Simulation summary

cubic La₂Th₂O₇ (space group Fd-3m, no. 227); r2SCAN+rVV10; bulk elastic modulus: 136 GPa
FeNi8 (space group I4/mmm); r2SCAN meta-GGA; bulk elastic modulus: 219 GPa
HgZnI4 (space group I-4); DFT-LDA; bulk elastic modulus: 15 GPa
monoclinic Sn₃S₄ (space group C2/m, no. 12); r2SCAN+rVV10; bulk elastic modulus: 40 GPa
tetragonal WAgPtNi (space group I-4m2, no. 119); DFT (PBEsol); bulk elastic modulus: 251 GPa
tetragonal Sc₂Cu (space group I4/mmm, no. 139); PET-OMat-S (machine-learned potential); bulk elastic modulus: 65 GPa
tetragonal Fe₂RuRhPt₂ (space group P4mm, no. 99), SL with (m, n) = (1, 1); PET-OMat-S (machine-learned potential) (remark: not the ground state); bulk elastic modulus: 198 GPa
Ag3Bi3ZrS8 (space group R-3m); r2SCAN meta-GGA; bulk elastic modulus: 59 GPa
AgGaTe2 (space group R3m); r2SCAN+rVV10; bulk elastic modulus: 46 GPa [observed: AgGaTe2 (I-42d): bulk modulus = 41.2 GPa (by x-ray diffraction under pressure, on a powder)]
tetragonal Sc₃Ir₂Ag (space group P4/mmm, no. 123); r2SCAN meta-GGA; bulk elastic modulus: 130 GPa
orthorhombic MnCoB₂ (space group Pmc2₁, no. 26), pressurized to 6 GPa; r2SCAN meta-GGA; bulk elastic modulus: 289 GPa
orthorhombic magnesium formate dihydrate (C₂H₆MgO₆) (space group Pbca, no. 61); r2SCAN+rVV10; bulk elastic modulus: 44 GPa